Simulation summary

According to DD-RSH-CAM, an O interstitial (O_i) in BaO11Ti5 [P21/c] (remark: further charges may be stable) has a (3+/4+) defect level above the top of the valence band of 1.72 eV, a (3+/4+) defect level below the bottom of the conduction band of 3.80 eV, a (1+/3+) defect level above the top of the valence band of 2.03 eV, a (1+/3+) defect level below the bottom of the conduction band of 3.50 eV, a (0/1+) defect level above the top of the valence band of 2.39 eV and a (0/1+) defect level below the bottom of the conduction band of 3.14 eV.

According to DFT-r2SCAN, V2PtSi2 [P4/mbm] has a number of electrons in occupied 3d states per V atom of 4.0, an EF-referenced center of mass of the occupied V 3d partial DOS of -1.83 eV, a number of electrons in occupied 5d states per Pt atom of 8.9, an EF-referenced center of mass of the occupied Pt 5d partial DOS of -4.72 eV, a number of electrons in occupied 3p states per Si atom of 3.0 and an EF-referenced center of mass of the occupied Si 3p partial DOS of -4.53 eV.

According to r2SCAN + SOC, holes in GaH2K [Cmcm] has a max. power factor/τ (T = 300 K) of 60 ×10¹⁰ W/(m K² s), a max. power factor/τ (T = 600 K) of 85 ×10¹⁰ W/(m K² s) and a max. power factor/τ (T = 900 K) of 99 ×10¹⁰ W/(m K² s).

According to DFT-HSE06, a (1 0 1)-oriented surface of ottemannite S3Sn2 (top layer Sn, then a half-occupied layer of S and 2 S, from the bulk band edges) has a surface ionisation energy of 5.0 eV. Experimentally, S3Sn2 (Pnma) has a surface ionisation energy of 4.66 eV (single crystal, XPS valence band edge and secondary electron cutoff).

According to DFT-r2SCAN, Ag2CuF8Tl [I-4] has a mh (∥ ab) of 3.8 m0.

At the MACE-MPA-0 (machine-learned potential) level, BaSe3Zr [Cmmm] (on the lattice of BaZrS3) shows a lowest ω_opt(Γ) (< 0 if imaginary) of 14.61 cm^-1.

According to r2SCAN+U, Ba2Mo3O10 [C2/m] has a m*_DOS (electrons) of 5.8 m0, a conduction band effective density of states Nc at room temperature of 3.5e+20 cm^-3, an E(next same-spin CB) − E(lowest CB) of 0.09 eV, a hole mass of 2.4 m0, a mh* (DOS) of 6.1 m0 and a NV (300 K) of 3.8e+20 cm^-3.

According to PET-OMat-S (machine-learned potential), a neutral Fe-on-Co antisite (Fe_Co) (site 2 of 2) in Co3Fe5 [P4/mmm] (32-atom cell, Fe-rich) has a formation energy E_f of 0.0 eV.

According to DFT-PBEsol, SeV [P63/mmc] (-2.4% biaxial strain in the (0001) plane) (remark: not the ground state) has a lowest ω_opt(Γ) (< 0 if imaginary) of 176.6 cm^-1.

At the r2SCAN+U level, MnO3Sn [R-3c] shows a separation of the two highest valence bands in the VBM spin channel of 0.00 eV.

At the r2SCAN+rVV10 level, PtC10N2H8Cl2F2 [P-1] shows an elastic stiffness constant C11 of 18.0 GPa, an elastic stiffness constant C12 of 7.9 GPa, an elastic stiffness constant C13 of 6.8 GPa, an elastic stiffness constant C22 of 25.1 GPa, an elastic stiffness constant C23 of 16.5 GPa and an elastic stiffness constant C33 of 38.7 GPa.

At the DFT-r2SCAN level, As4Hf3Ti4 [Immm] shows a V/N of 17 Å³ per atom.

According to DFT-r2SCAN, LaO8RbW2 [C2/m] (at 600 K) has a wavenumber below which modes carry 50% of the heat in a polycrystal with 100 nm grains of 49 cm^-1 and a wavenumber below which modes carry 90% of the heat in a polycrystal with 100 nm grains of 437 cm^-1.

According to DFT-r2SCAN, Fe4PtRh [F-43m] has a reflectance (λ = 450 nm) of 61 %, a reflectance (λ = 550 nm) of 57 %, a reflectance (λ = 633 nm) of 57 % and a reflectance (λ = 650 nm) of 58 %.

According to r2SCAN+rVV10, FRhSe [C2/m] has an rms displacement of F along the a axis at 298 K of 0.120 Å, a root mean square displacement (RMSD) of F along the crystallographic b axis at 298 K of 0.102 Å and an rms displacement of F along c at 298 K of 0.098 Å.

According to r2SCAN+rVV10, Cs2Pt3Se4 [Fmmm] has a m*_DOS (electrons) of 2.4 m0, a conduction band effective density of states Nc at room temperature of 9.5e+19 cm^-3, an energy offset of the second conduction band from the first of 0.30 eV, a hole mass of 0.93 m0, a mh* (DOS) of 0.93 m0 and a NV (300 K) of 2.2e+19 cm^-3.

At the DFT-HSE06 level, AgLaSb2 [P4/nmm] shows an E_form of -0.9 eV/atom.

According to r2SCAN+rVV10, melt-quenched amorphous Si0.81H0.19 (2.269 g/cm3) (remark: a learned potential made the glass) has a Young's modulus of elasticity of 102.097 GPa, an average number of nearest neighbors per atom of 3.998, an average bond distance of 2.331 Å, an E_form of 0.235 eV/atom and a pressure P of 3.477 GPa.

According to r2SCAN+rVV10, KSe3Tl [Cmc21] has a m*_DOS (electrons) of 0.53 m0, a conduction band effective density of states Nc at room temperature of 9.6e+18 cm^-3, an energy offset of the second conduction band from the first of 0.94 eV, a hole mass of 0.80 m0, a mh* (DOS) of 2.7 m0 and a NV (300 K) of 1.1e+20 cm^-3.

At the r2SCAN+U level, MnO6Ti2Zn [R3] shows a Zn-site Vzz of 2.12 ×10²¹ V/m², a Zn-site field-gradient asymmetry parameter of 0.00, a Zn quadrupolar coupling constant CQ (absolute value) of 6.26 MHz, a frequency of the uppermost Zn NQR line of 1.88 MHz, a Mn-site Vzz of 1.54 ×10²¹ V/m² and a Mn-site field-gradient asymmetry parameter of 0.00.

At the r2SCAN+rVV10 level, AgBaSe3Y [Cmcm] shows a dω/dP of the highest-frequency phonon of 4.3 cm-1/GPa, a mode Grüneisen parameter γ of the highest optical phonon of 1.10, a minimum phonon Gruneisen parameter with a low-frequency cutoff of 50 cm-1 of 0.79 and a bulk modulus B of 50 GPa.

At the DFT-r2SCAN level, MgPt9V2 [P4/mmm] shows a max. atomic-sphere spin moment ms of 1.40 Bohr magnetons.

At the DFT-r2SCAN level, RhTaTi2 [P4/mmm] shows a position of the reflectivity dip of 440 nm and a reflectance at the local minimum of the reflection spectrum of 46 %.

At the DFT-r2SCAN level, RuCuBi2O6 [R3] (at 4 GPa) (remark: not the ground state) shows a maximum spin magnetic moment on a single atom of 1.375 Bohr magnetons.